formula, symmetry, case, theory, remark, result, measured
N2 Ni1 Se2, "C2/m, No. 12", -, HSE, -, calculated direct gap Eg^dir 1.16 eV; calculated SOC-corrected band gap 0.30 eV; calculated lowest direct bandgap including spin-orbit interaction 1.12 eV, -
C16H14N4O6, C2/c, -, HSE, -, calculated direct gap Eg^dir 2.41 eV; calculated SOC-corrected band gap 2.34 eV, -
Cs3Ca2I7, I4/mmm, -, r²SCAN+rVV10, -, calculated direct gap Eg^dir 4.32 eV; calculated SOC-corrected band gap 3.90 eV, -
RbHg2InF8, P-1, -, HSE, -, calculated direct gap Eg^dir 4.24 eV; calculated SOC-corrected band gap 3.84 eV; calculated lowest direct bandgap including spin-orbit interaction 4.16 eV, -
gurimite (Ba3V2O8), -, -, r²SCANh, -, calculated direct gap Eg^dir 5.32 eV, "optical gap 4.0 eV (rhombohedral, fundamental absorption boundary, optical absorption)"
Ra3 S2 Se1, "P-3m1, No. 164", -, HSE, -, calculated direct gap Eg^dir 3.20 eV; calculated SOC-corrected band gap 2.98 eV; calculated lowest direct bandgap including spin-orbit interaction 2.98 eV, -
Hg1 Mg1 Te2, "F-43m, No. 216", -, HSE, -, calculated direct gap Eg^dir 1.07 eV, -
C6H7O2P, "Pna21, No. 33", -, HSE, -, calculated direct gap Eg^dir 5.05 eV; calculated SOC-corrected band gap 5.03 eV, -
Cu3 K1 Se5 Tm2, "Cmcm, No. 63", -, HSE, 4f levels left out, calculated direct gap Eg^dir 2.17 eV, -
tetragonal Sr2CaWO6, -, -, HSE, -, calculated direct gap Eg^dir 4.60 eV; calculated SOC-corrected band gap 4.54 eV; calculated lowest direct bandgap including spin-orbit interaction 4.58 eV, "Sr2CaWO6 (P21/c): band gap 3.6 eV (powder, diffuse reflectance); Sr2CaWO6 (double perovskite, P21/c): band gap 3.51 eV (powder, optical gap quoted from earlier work)"
Bi1 Br6 Cs2 Cu1, "Fm-3m, No. 225", -, HSE, -, calculated direct gap Eg^dir 2.83 eV; calculated SOC-corrected band gap 1.34 eV; calculated lowest direct bandgap including spin-orbit interaction 1.92 eV, -
Ac1 Ba2 K1 O4, "P2/m, No. 10", -, HSE, -, calculated direct gap Eg^dir 3.16 eV; calculated SOC-corrected band gap 3.09 eV; calculated lowest direct bandgap including spin-orbit interaction 3.09 eV, -
BaIn2Te2Se2, Cccm, -, r²SCAN+rVV10, -, calculated direct gap Eg^dir 1.94 eV; calculated SOC-corrected band gap 1.67 eV, -
B1 Mg1 O4 Sc1, "Pnma, No. 62", -, HSE, -, calculated direct gap Eg^dir 6.44 eV, -
BaLuF5, C2/c, -, HSE, -, calculated direct gap Eg^dir 9.50 eV; calculated SOC-corrected band gap 9.46 eV; calculated lowest direct bandgap including spin-orbit interaction 9.46 eV, -
Lu2 Mn1 O6 Ti1, "P21/c, No. 14", -, r²SCAN+U, -, calculated direct gap Eg^dir 2.16 eV; calculated SOC-corrected band gap 2.14 eV, -
Ag2NiSnF8, P2/m, -, HSE, -, calculated direct gap Eg^dir 3.22 eV; calculated SOC-corrected band gap 3.08 eV, -
LaTa3O9, Pnma, -, HSE, -, calculated direct gap Eg^dir 4.34 eV; calculated SOC-corrected band gap 4.31 eV; calculated lowest direct bandgap including spin-orbit interaction 4.31 eV, LaTa3O9 (perovskite): band gap 3.87 eV
Li2 O9 Si4, "P21/c, No. 14", -, HSE, -, calculated direct gap Eg^dir 7.35 eV, -
Ag3 Cd3 Ga11 Te20, "R3, No. 146", -, HSE, -, calculated direct gap Eg^dir 1.97 eV, -
As1 Cl1 Hg3 S4, "P63mc, No. 186", r2SCAN-optimized structure, HSE, -, calculated direct gap Eg^dir 2.73 eV, -
Cu1 La4 Ni1 O8, "C2/m, No. 12", -, r²SCAN+U, -, calculated direct gap Eg^dir 1.59 eV, -
O6 Sr2 Te1 Zn1, "C2/m, No. 12", -, HSE, -, calculated direct gap Eg^dir 3.51 eV; calculated SOC-corrected band gap 3.52 eV, "band gap 4.14 eV (powder, 298 K, diffuse reflectance)"
C22H44N2O4, "P-1, No. 2", -, HSE, -, calculated direct gap Eg^dir 6.84 eV; calculated SOC-corrected band gap 6.84 eV, -
Np1 O5 Rb1 Ti1, "C2/c, No. 15", -, HSE, -, calculated direct gap Eg^dir 2.73 eV, -
Ag1 O6 P2, "Cmcm, No. 63", -, HSE, -, calculated direct gap Eg^dir 2.46 eV, -
K4 Np1 S5, "I4/m, No. 87", -, HSE, -, calculated direct gap Eg^dir 1.53 eV, -
double perovskite LiLa2NbO6, -, -, HSE, -, calculated direct gap Eg^dir 5.16 eV, -
monoclinic Ba2CuSi2O7, -, -, HSE, -, calculated direct gap Eg^dir 3.97 eV, -
F6 Sn1 Zn1, "R-3, No. 148", -, HSE, -, calculated direct gap Eg^dir 6.36 eV; calculated SOC-corrected band gap 6.36 eV; calculated lowest direct bandgap including spin-orbit interaction 6.36 eV, -
O20 Sn7 Ti3, "Cmmm, No. 65", -, HSE, -, calculated direct gap Eg^dir 3.75 eV; crystal density 6.23 g/cm^3; energy relative to the most stable decomposition products 35 meV per atom, -
BiSbTe, Pnma, -, HSE, -, calculated direct gap Eg^dir 0.08 eV; calculated SOC-corrected band gap 0.00 eV, -